Calculated properties

Task: estimate the rVV10 result for Zr2SnSe6 (space group P-3m1) (remark: without LO-TO splitting).
Answer: top optical phonon 242 cm-1

Q: What does DFT-r2SCAN give for Cu2CdO4 (space group I41/a) (remark: without LO-TO splitting)?
A: The top optical phonon is 696 cm-1.

Task: estimate the DFT-PBEsol result for MoMg6 (space group Fm-3m) (remark: without LO-TO splitting).
Answer: top optical phonon 363 cm-1

Task: estimate the DFT-r2SCAN result for Cs2BeF4 (space group Pnma) (remark: without LO-TO splitting).
Answer: top optical phonon 841 cm-1

Q: What does r2SCAN+U give for Ba3CoNb2O9 (space group P-3m1) (remark: without LO-TO splitting)?
A: The top optical phonon is 785 cm-1.
Measurements on it find a highest zone-centre phonon of 780 cm⁻¹ (polycrystal, Raman).

Task: estimate the PET-OMAD-S (machine-learned potential) result for infinite-layer SrCuO2 (space group P4/mmm) (remark: without LO-TO splitting).
Answer: top optical phonon 507 cm-1
Experimentally, SrCuO2 (Cmcm) has a highest zone-centre phonon of 580 cm⁻¹ (single crystal, polarized far-infrared reflectivity fit).

Q: What does MACE-MPA-0 (machine-learned potential) give for ZrCoZn (space group Cmcm) (+1.6% uniaxial strain along [001], other dimensions held) (remark: without LO-TO splitting)?
A: The top optical phonon is 220 cm-1.

Task: estimate the MACE-MPA-0 (machine-learned potential) result for Na2TiTeO6 (space group R-3) (remark: without LO-TO splitting).
Answer: top optical phonon 785 cm-1

Q: What does DFT-r2SCAN give for Pd7Zn (space group Fm-3m) (remark: without LO-TO splitting)?
A: The top optical phonon is 238 cm-1.

Q: What does DFT-PBEsol give for NbIrPb (space group F-43m) (remark: without LO-TO splitting)?
A: The top optical phonon is 182 cm-1.

Q: What does DFT-HSE06 give for BaSrAsI (space group R3m) (+1.6% (11-20) biaxial strain) (remark: without LO-TO splitting)?
A: The top optical phonon is 146 cm-1.

Q: What does DFT-PBEsol give for Y2CoRu3P4 (space group C222) (-1% (001) biaxial strain) (remark: without LO-TO splitting)?
A: The top optical phonon is 442 cm-1.